Within HSE06, NaAgP2S6 (space group C2) is found to have a theoretical lowest direct bandgap of 2.88 eV, a crystal density of 2.65 g/cm³ and an energy above the convex hull of competing phases of 12 meV/atom.

Within PBE, a (001)-oriented surface of gray tin (Sn) (hydrogen-terminated film, 10.0 Å thick) is found to have a conduction band minimum below the vacuum level of 4.5 eV.

Sr3P2 (space group Pnma) was studied in r²SCAN, where its magnetic moment equals 0.0 μ_B/atom.

In experiments on NH4F (P63mc), the volume is 10.17 Å³/atom (diffraction). Within r²SCAN+D3, NH$_{4}$F (space group P6$_{3}$mc) is found to have a cell volume per atom of 10 A^3/atom.

Na$_{2}$CrO$_{4}$ (space group I-42d) was studied in r²SCAN, where its magnetic moment equals 0.0 μ_B/atom.

Within r²SCAN, NaCuSe2 (space group Pnnm) is found to have a crystal density of 4.49 g/cm³, an energy above the convex hull of competing phases of 7 meV/atom and an E$_{coh}$ per atom of 3.11 eV per atom.

Within PBE, Co4HfZrSi4 (space group Cmmm) is found to have a cell volume per atom of 14 A^3/atom.

ZrPtGe (space group F-43m) (-3% axial strain in the [110] direction) was studied in PBEsol (remark: without LO-TO splitting), where its highest phonon wavenumber at q = 0 (without LO–TO splitting) equals 221 cm⁻¹.

Within r²SCAN, Ca$_{3}$ReC$_{3}$ (space group P6$_{3}$/m) is found to have a crystal density of 4.26 g/cm³, an E$_{coh}$ per atom of 5.24 eV per atom and an electronic density of states at the Fermi level N(E$_{F}$) of 0.26 per eV per atom.

Mg2GeSiO6 (space group R3) was studied in PBE, where its second-order elastic constant C$_{13}$ equals 72.01 GPa, its second-order elastic constant C$_{33}$ equals 305.3 GPa, its second-order elastic constant C$_{44}$ equals 84.67 GPa, its polycrystalline Poisson's ratio ν (Hill average) equals 0.252, its polycrystalline longitudinal elastic wave velocity v$_{l}$ equals 8.616 km s⁻¹ and its transverse acoustic velocity v$_{T}$ in polycrystalline form equals 4.959 km s⁻¹.

Ba2HfO4 (space group I4/mmm) was studied in r²SCAN, where its G equals 62 GPa and its E-modulus equals 159 GPa.

AgBI$_{4}$ (space group I222) was studied in r²SCAN+rVV10, where its theoretical bandgap energy equals 2.4 eV.

MnFeIrPt (space group P4mm) was studied in PBE, where its cell volume per atom equals 14 A^3/atom.

Within PET-OMAD-S (machine-learned potential), B20 PdGa is found to have a polycrystalline longitudinal elastic wave velocity v$_{l}$ of 4.562 km s⁻¹, a transverse acoustic velocity v$_{T}$ in polycrystalline form of 2.237 km s⁻¹ and a Θ$_{D}$ (elastic) of 306.7 K.

As measured, KTaO3 (perovskite, Pm-3m) at ambient pressure has an electron mass of 0.8 m_e (density-of-states, Seebeck coefficient). cubic KTaO$_{3}$ (pressure: 15 GPa) was studied in LAK, where its average electron effective mass equals 0.42 m₀.

Sr$_{3}$SnTeS$_{7}$ (space group P6$_{3}$) was studied in r²SCANh, where its theoretical bandgap energy equals 3.4 eV.

VCrBeB2 (space group P42/mnm) (no spin) was studied in r²SCAN, where its enthalpy of formation equals -0.4 eV per atom.

BaMg$_{2}$P$_{2}$ (space group P-3m1) was studied in r²SCAN, where its crystal density equals 3.28 g/cm³, its energy above the convex hull of competing phases equals -116 meV/atom and its E$_{coh}$ per atom equals 3.58 eV per atom.

InI (space group Cmcm) (pressure: 4 GPa) was studied in PET-OMAD-S (machine-learned potential), where its B$_{0}$ equals 42 GPa.

Cs$_{2}$MoI$_{6}$ (space group Amm2) was studied in r²SCAN+rVV10, where its crystal density equals 4.88 g/cm³, its energy above the convex hull of competing phases equals 24 meV/atom and its E$_{coh}$ per atom equals 2.79 eV per atom.

Within rev-vdW-DF2, a 2D sheet of Fe$_{2}$AsI (space group P4mm) (1L nanosheet) is found to have an energy of cleavage of 0.6 J/m².

In2ScN3 (space group P-3m1) was studied in PBEsol, where its harmonic average of the effective mass of holes over crystal directions equals 0.402 m₀, its polycrystalline shear modulus in the Voigt-Reuss-Hill approximation equals 110.0 GPa, its VRH Young's modulus equals 276.7 GPa, its second-order elastic constant C$_{11}$ equals 366.9 GPa and its second-order elastic constant C$_{12}$ equals 113.2 GPa.

Within r²SCAN, YPt$_{2}$Si$_{2}$ (space group I4/mmm) (spin-restricted) is found to have an enthalpy of formation of -1.1 eV per atom.

ScAu4 (space group C2/c) was studied in r²SCAN, where its cell volume per atom equals 18 A^3/atom.